First-principles data

We ran r2SCAN on B2FeTi2 (Cmmm, no. 65) and found that its volume is 10.4 Å³ per atom. We ran r2SCAN+U on FeLuO4Zn (R3m, no. 160) and found that its volume is 12.2 Å³ per atom. When C15 Laves phase CeIr2 is calculated with r2SCAN, the volume is 18.2 Å³ per atom. When RhScZn2 (I4/mmm, no. 139) is calculated with r2SCAN, the volume is 15.2 Å³ per atom. When AsS5YZr (P-1, no. 2) is calculated with r2SCAN+rVV10, the volume is 24.1 Å³ per atom. We ran MACE-MPA-0 (machine-learned potential) on LuNa2S3ScSe (Pm, no. 6) and found that its volume is 22.0 Å³ per atom. We ran SevenNet-0 (machine-learned potential) on CoGeTi (P-62m, no. 189) (+1.6% uniaxial strain along [0001]) and found that its volume is 13.8 Å³ per atom. As measured, unstrained Na2SeO4 (Fddd) has a volume of 13.94 Å³/atom (diffraction). When Na2SeO4 (Cmcm) (-1.5% uniaxial strain along [010]) is calculated with PBEsol, the volume is 13.9 Å³ per atom. We ran r2SCAN on AuGa2Sr8 (Cm, no. 8) and found that its volume is 42.0 Å³ per atom. Experiment gives O3SrZr (Pnma) a volume of 13.79 Å³/atom (diffraction). When orthorhombic O3SrZr (Pnma, no. 62) is calculated with HSE06, the volume is 13.8 Å³ per atom. When Al3Ge2Y3 (Cmcm, no. 63) is calculated with r2SCAN, the volume is 22.0 Å³ per atom. When AsMg2PSb2Si2 (C2, no. 5) is calculated with LDA, the volume is 25.2 Å³ per atom. When Cs3InS8U3 (R-3m, no. 166) is calculated with r2SCAN+rVV10, the volume is 30.8 Å³ per atom. We ran r2SCAN+rVV10 on C8H6F8N4O8 (P2_1/c, no. 14) and found that its volume is 9.9 Å³ per atom. When Na2CdSnCl6 (R3) is calculated with r2SCAN, the volume is 26.2 Å³ per atom. We ran BEEF-vdW on Al3Cu3NbTi (P4mm, no. 99) and found that its volume is 14.9 Å³ per atom.